Calculated properties

According to r²SCAN, Ti8GaSb2 (C2/m) has a mean atomic volume of 17.9 Å3/atom. At the SCAN level, the point defect La_{Hf} in 1T-HfTe2 (1 out of 9) shows a mean density of states in a window of roughly ±0.4 eV centred on E_F of 0.203 states/eV per atom. According to r²SCAN, LaRhAl4 (Pmma) has a 5d-projected electron count per La site in the occupied bands of 2.3, an occupied La 5d band center relative to the Fermi level of -2.73 eV, a 4f-projected electron count per La site in the occupied bands of 0.2, an occupied La 4f band center relative to the Fermi level of -1.83 eV, a 4d-projected electron count per Rh site in the occupied bands of 8.5 and an occupied Rh 4d band center relative to the Fermi level of -3.78 eV. At the r²SCAN level, Fe2NiSi (I4/mmm) shows a total magnetic moment per atom of 1.28 μB/atom. In the lab, Fe2NiSi (inverse Heusler, Hg2CuTi type, F-43m) shows a saturation moment per atom of 1.025 μB (SQUID magnetometry). According to HSE06, NaLaAg2Cl6 (R3) (at 6 GPa) has a conduction-band effective mass of 0.45 m0. At the r²SCAN level, MgRhGe (P4/nmm) shows a formation energy from the elements of -0.57 eV atom⁻¹. At the r²SCAN level, the (100) surface of K2CrO4 (Pnma) (ending in KO over K) shows a direction-averaged surface stress (tensile positive) of -0.1 N/m. According to PBEsol, ordered InTe0.5S0.5 (R3m) (remark: without LO-TO splitting) has a maximum zone-center phonon frequency (no LO-TO splitting) of 159 cm-1. At the r²SCAN level, SrPdZn2 (Cmcm) shows an absorptive part of the interband relative permittivity at 0.5 eV of 66, an absorptive part of the interband relative permittivity at 0.75 eV of 53, an absorptive part of the interband relative permittivity at 1 eV of 30, an absorptive part of the interband relative permittivity at 1.25 eV of 28, an absorptive part of the interband relative permittivity at 1.5 eV of 20 and an absorptive part of the interband relative permittivity at 2 eV of 10. According to r²SCAN, Cr5Rh6Sb (C2/m) has a bulk resistivity times mean free path along the axis where the product is largest of 23.0 ×10⁻¹⁶ Ω m². At the r²SCAN level, CsIBr2 (R-3m) shows an a-axis lattice constant of 6.585 Å, a unit-cell parameter c of 13.03 Å, a volumetric mass density of 4.272 g/cm^3 and a mean NN distance of 2.988 Å. When CsIBr2 (phase not stated) is measured, the density is 4.25 g/cm³ (orthorhombic). According to r²SCAN, Y2AgAl8 (P4/mmm) has a Bader partial charge averaged over Y sites of 1.27 e, a Bader partial charge averaged over Ag sites of -2.75 e and a Bader partial charge averaged over Al sites of 0.03 e. According to r²SCAN, Cs6CdTl6Sn6 (R-3) has a total magnetic moment per atom of 0.00 μB/atom. At the r2SCAN+DMFT at 600 K with a fixed double counting level, TiMnPt2 (P4/mmm) (double counting: fixed, bands: r2scan, kelvin: 600) shows a magnetic-ion share of the DMFT DOS at the gap edge where that share is smaller (0 if gapless or if a wide band sets the gap) of 0.00 % and a site-averaged persistent magnetic moment μ_Mn in DMFT of 3.80 Bohr magnetons. According to r2SCAN+rVV10, GaSiAsSe (P3m1) (temp. 300 K) has a heat-carrier mean free path (median) of 150 nm, a median v_g of heat-carrying phonons of 2.5 km/s and a median lifetime of the phonons responsible for heat conduction of 48 ps. According to r2SCAN+U shifted to the HSE06 gap, Sr3LaMn2W2O12 (P21) has a theoretical energy difference ΔE (absorption onset minus band gap) of 1.50 eV, an absorption threshold for vertical transitions at α = 10 μm⁻¹ of 4.01 eV, a direct-transition absorption coefficient α(589 nm) of 1.3 per μm and a theoretical maximum power conversion efficiency of a 0.5 μm thick solar cell from direct absorption of 5.8 %.